compound, symmetry, case, functional, result, lab value
TiTaVAl5 intermetallic, P4/mmm, -, DFT-PBEsol, wavenumber of the lowest-lying optical phonon at the Brillouin zone centre (negative if imaginary) 143.4 cm-1, -
YSc2InN4 (yttrium scandium indium nitride), Cmmm, -, DFT-PBEsol, wavenumber of the lowest-lying optical phonon at the Brillouin zone centre (negative if imaginary) 119.6 cm-1, -
CuAu-ordered AlGaN2, P-4m2, -, DFT-PBEsol, "wavenumber of the lowest-lying optical phonon at the Brillouin zone centre (negative if imaginary) 251.5 cm-1; orientationally averaged electronic relative permittivity ε_r,∞ 5.186; Tr(κ_L)/3 at room temperature 132.2 W/(m K); lattice contribution to the thermal conductivity normal to the c axis at room temperature 144.9 W/(m K); direction-averaged lattice contribution to the thermal conductivity at room temperature with every element isotopically pure 140.9 W/(m K); long-wavelength index of refraction (isotropic average) 2.277", "Al0.5Ga0.5N (alloy, P63mc): electronic permittivity = 4.4 (film, in the basal plane, infrared ellipsometry)"
CNTi4V2, P-3m1, -, SevenNet-0 (machine-learned potential), wavenumber of the lowest-lying optical phonon at the Brillouin zone centre (negative if imaginary) 46.43 cm-1, -
hcp Ag, P6_3/mmc, -0.5% (0001) biaxial strain, PET-MAD-S 1.6 (machine-learned potential), wavenumber of the lowest-lying optical phonon at the Brillouin zone centre (negative if imaginary) 65.86 cm-1, -
hcp Cd, P6_3/mmc, 4 GPa, DFT (LDA), wavenumber of the lowest-lying optical phonon at the Brillouin zone centre (negative if imaginary) 51.90 cm-1, -
TiNiSi, F-43m, -, DFT-PBE, wavenumber of the lowest-lying optical phonon at the Brillouin zone centre (negative if imaginary) 292.8 cm-1, -
W3Al intermetallic, Pm-3n, -, EAM (force field), wavenumber of the lowest-lying optical phonon at the Brillouin zone centre (negative if imaginary) 125.0 cm-1, -
BaSrCuO3 (barium strontium copper oxide), Imm2, -, SevenNet-0+D3(BJ) (machine-learned potential), wavenumber of the lowest-lying optical phonon at the Brillouin zone centre (negative if imaginary) 95.77 cm-1, -
cubic O3Re, -, -0.75% strain applied along the [110] axis, DFT-PBEsol, wavenumber of the lowest-lying optical phonon at the Brillouin zone centre (negative if imaginary) 365.9 cm-1; λ_e-ph 0.185; electronic mean free path ℓ at room temperature 28.34 nm, -
alpha-ThSi2-type LaSi2, I4_1/amd, cell parameters taken from SrSi2, DFT-r2SCAN, wavenumber of the lowest-lying optical phonon at the Brillouin zone centre (negative if imaginary) 97.68 cm-1, -
NbIr3, Pm-3m, on the lattice of HfIr3, DFT-PBEsol, wavenumber of the lowest-lying optical phonon at the Brillouin zone centre (negative if imaginary) 128.1 cm-1; λ_e-ph 0.237; electronic mean free path ℓ at room temperature 16.78 nm, -
Ti2RuAl intermetallic, P4/mmm, -, DFT (LDA), wavenumber of the lowest-lying optical phonon at the Brillouin zone centre (negative if imaginary) 176.8 cm-1, -
TiTaCu2 intermetallic, Fm-3m, -, EAM (force field), wavenumber of the lowest-lying optical phonon at the Brillouin zone centre (negative if imaginary) 171.3 cm-1, -
TiRu3Ta2 intermetallic, P-3m1, -, DFT-PBEsol, wavenumber of the lowest-lying optical phonon at the Brillouin zone centre (negative if imaginary) 70.99 cm-1, -
rock salt ClCs, Fm-3m, -2% (001) biaxial strain, DFT-PBEsol, "wavenumber of the lowest-lying optical phonon at the Brillouin zone centre (negative if imaginary) 89.30 cm-1; orientationally averaged electronic relative permittivity ε_r,∞ 2.551; long-wavelength index of refraction (isotropic average) 1.597; birefringence Δn (n_e − n_o) -0.013", "unstrained ClCs (phase not stated): electronic permittivity = 2.6 (from n squared); unstrained ClCs (rock-salt, Fm-3m): refractive index = 1.534 (at 589 nm, high-temperature phase)"
1T-PdTe2, -, -, SevenNet-0 (machine-learned potential), wavenumber of the lowest-lying optical phonon at the Brillouin zone centre (negative if imaginary) 58.22 cm-1, -
AlMo3 intermetallic, P4/mmm, -, PET-MAD-S 1.6 (machine-learned potential), wavenumber of the lowest-lying optical phonon at the Brillouin zone centre (negative if imaginary) 149.4 cm-1, -
AlAs2Ga2Sb, I-4m2, -, MACE-MPA-0 (machine-learned potential), wavenumber of the lowest-lying optical phonon at the Brillouin zone centre (negative if imaginary) 64.32 cm-1, -
TaNbAl2, Fm-3m, on the lattice of TaNbMo2, PET-OMat-S (machine-learned potential), wavenumber of the lowest-lying optical phonon at the Brillouin zone centre (negative if imaginary) 62.48 cm-1, -
MgZn2S3 (magnesium zinc sulfide), P3m1, -, DFT-PBEsol, wavenumber of the lowest-lying optical phonon at the Brillouin zone centre (negative if imaginary) 56.58 cm-1; Tr(κ_L)/3 at room temperature 16.58 W/(m K); lattice contribution to the thermal conductivity normal to the c axis at room temperature 18.25 W/(m K); c-axis lattice thermal conductivity at room temperature 13.24 W/(m K); direction-averaged lattice contribution to the thermal conductivity at room temperature with every element isotopically pure 17.29 W/(m K), -
AuInSb (gold indium antimonide), P4/nmm, -, DFT-PBEsol, wavenumber of the lowest-lying optical phonon at the Brillouin zone centre (negative if imaginary) 49.28 cm-1, -
Sr3V2O8, R-3m, +1.2% uniaxial strain along [0001], DFT-PBEsol, "wavenumber of the lowest-lying optical phonon at the Brillouin zone centre (negative if imaginary) -75.63 cm-1; orientationally averaged electronic relative permittivity ε_r,∞ 3.916; long-wavelength index of refraction (isotropic average) 1.979; birefringence Δn (n_e − n_o) 0.011", -
TiTaNb2 intermetallic, P4mm, -, MACE-MPA-0 (machine-learned potential), wavenumber of the lowest-lying optical phonon at the Brillouin zone centre (negative if imaginary) 91.89 cm-1, -